ZnTe(110)/CuAlTe2(110), fit 2 was studied in r²SCAN+rVV10, where its ideal work of adhesion equals 0.14 J/m^2, its shortest interatomic distance across the interface equals 2.30 Å and its interface dipole energy equals -0.06 eV.
Within r²SCAN, the magnesium cadmium zinc telluride MgCd2ZnTe4 (R3m) (-1.5% biaxial strain in the (0001) plane) is found to have an electron effective mass of 0.13 m_0.
ScTeSe (Cmcm) was studied in r²SCAN+rVV10, where its N(EF) including spin-orbit coupling equals 0.20 per eV per atom.
Within r²SCAN shifted to the HSE06 gap+SOC, CsKTl2I4 (P2/m) is found to have a n(589 nm) for E ⊥ bc of 2.10, a refractive index nb at 589 nm of 2.13 and a refractive index for 589 nm light polarised parallel to the c-axis of 2.14.
the lithium lanthanum rhodium oxide LiLa4RhO8 (Cmmm) was studied in r²SCAN, where its n-type DOS effective mass equals 19 m_0, its conduction band effective density of states Nc at room temperature equals 2.1e+21 per cm³, its gap to the next-higher conduction band in the same spin channel equals 0.19 eV, its effective hole mass equals 23 m_0, its mdh* equals 14 m_0 and its effective density of states at the valence band edge at room temperature equals 1.2e+21 per cm³.
Within HSE06, the strontium manganese fluoride SrMnF6 (P312) (on the lattice of CaMnF6) is found to have a total magnetic moment per atom of 0.38 μ_B/atom.
The (111) facet of Pd3Cu13 intermetallic (Amm2) was studied in r²SCAN, where its E_surf equals 1.53 J/m^2.
Within r²SCAN, Mg2SnSiAs4 (I-4) is found to have an energy at which optical absorption first reaches 10 per micrometre of 2.187 eV, a spectral reflectance at 589 nm of 36.01 %, a refractive index n (λ = 589 nm) of 3.973, an optical constant k at λ = 589 nm of 0.320, a refractive index n (λ = 193 nm) of 1.513 and an optical constant k at λ = 193 nm of 2.342.
Within r²SCAN, MgZr2Al3 intermetallic (R-3m) is found to have a ⟨ε2^inter⟩ (800–2500 nm) of 32.
MgRuGa intermetallic (Pmmm) was studied in LDA, where its lowest zone-centre optic mode frequency (negative when imaginary) equals 148.9 cm-1.
Within r²SCAN, Ti4Ta4Mo3 intermetallic (C2/m) is found to have an atomic volume of 16.9 Å3/atom.
the barium platinum silver arsenide Ba2Pt4AgAs3 (P-4m2) was studied in r²SCAN, where its bulk resistivity times mean free path along the axis where the product is largest equals 28.1 ×10⁻¹⁶ Ω m².
P212121 ZnO2H2(101) on Pca21 HfO2(100) was studied in r²SCAN+rVV10, where its ideal work of separation (W_sep) equals 1.30 J/m^2, its shortest interatomic distance across the interface equals 1.50 Å and its interface dipole potential equals -1.00 eV.
Within r²SCAN, Rh2PdSn4 (C2/m) is found to have an ε″ (interband, 0.5 eV) of 43, an ε″ (interband, 0.75 eV) of 37, an ε″ (interband, 1 eV) of 30, an ε″ (interband, 1.25 eV) of 34, an ε″ (interband, 1.5 eV) of 29 and an ε″ (interband, 2 eV) of 19.
Within r²SCAN+rVV10, GeP2S6 (R3) (at 300 K) is found to have a frequency at 50% cumulative lattice thermal conductivity of 54 cm-1 and a frequency at 90% cumulative lattice thermal conductivity of 88 cm-1.
Within r²SCAN, the scandium telluride ScTe (P63/mmc) (-0.75% biaxial strain in the (10-10) plane) is found to have an average DOS within approximately ±0.2 eV of the Fermi level of 0.580 states/eV per atom, an energy difference ΔE with respect to the unstrained lattice of 0.883 meV per atom and an average in-plane stress (σxx + σyy)/2 (tensile > 0) of -0.768 GPa.
Within r²SCAN, the lithium oxide Li2O2 (P-6m2) is found to have a shear modulus of 38.9 GPa, a Young modulus of 100 GPa, a Poisson ratio (ν) of 0.29, a theoretical density of 2.33 g/cm³, a bulk modulus (K) of 80.4 GPa and an elastic anisotropy (universal index) of 6.2. Measurements on Li2O2 (P63/mmc) find a bulk modulus of 94.77 GPa (powder, synchrotron XRD in a diamond anvil cell to 57 GPa). Measurements on Li2O2 (hexagonal, P63/mmc) find a density of 2.31 g/cm³ (298 K).
Pd6Pt2Sn (C2/m) was studied in r²SCAN, where its ⟨ε2^inter⟩ (800–2500 nm) equals 51.
Within r²SCAN, MgTi3N4 (C2/m) is found to have a theoretical density of 4.87 g/cm³, an energy above the convex hull of competing phases of -2 meV per atom, a cohesive energy Ec of 6.13 eV/atom and a total density of states (TDOS) at EF of 0.30 per eV per atom.
Within r²SCAN+U, the calcium yttrium plutonium oxide CaYPuO6 (P-31c) is found to have a total magnetic moment per atom of 0.11 μ_B/atom.
Within r²SCAN with HSE06 band edges, a Na-on-Ba substitution in orthorhombic BaF2 (in the growth that favours it most) (remark: further charges may be stable) is found to have a formation energy at the VBM for charge state +1 of 1.14 eV and a formation energy at the VBM for charge state -1 of 2.90 eV.
Ba2ZnB6O12 (P-1) was studied in r²SCAN+SOC, where its magnitude of the valence-band spin splitting equals 0.00 meV, its valence-band spin-splitting constant equals 0.00 eV Å, its conduction band spin-splitting energy equals 0.00 meV and its spin-splitting coefficient α for conduction electrons equals 0.00 eV Å.
Within r²SCAN, the zinc beryllium sulfide ZnBeS2 (I-42d) is found to have a largest linear electro-optic coefficient of 0.97 pm/V, a maximum electro-optic figure of merit n³r of 11.7 pm/V and a max. EO figure of merit n³r/εr (εr parallel to the field) of 1.46 pm/V.
Within r²SCAN+rVV10, the 193Ir Mössbauer spectrum of Cs2RbIrCl6 (Fm-3m) is found to have an Ir isomer shift relative to Ir metal of -1.99 mm/s and a nuclear quadrupole splitting of Ir of 0.00 mm/s.